{"compound": "LiSrNiF6", "space_group": "Cc", "method": "r2SCAN+U", "density [g/cm³]": 3.79, "energy above competing phases [meV/atom]": 15}
{"compound": "ZnO", "method": "LDA", "volume [Å³/atom]": 11.4, "lab value": "volume = 11.90 Å³/atom (293 K, diffraction)"}
{"compound": "Hg3TiMoO2F8", "space_group": "P-1, No. 2", "method": "r2SCAN", "density [g/cm³]": 5.95, "energy above competing phases [meV/atom]": 2, "cohesive energy [eV/atom]": 4.04}
{"compound": "BaThTe4", "space_group": "Cmcm, No. 63", "method": "r2SCAN+rVV10, from the optical spectrum", "plasma energy of the free electrons [eV]": 3.97}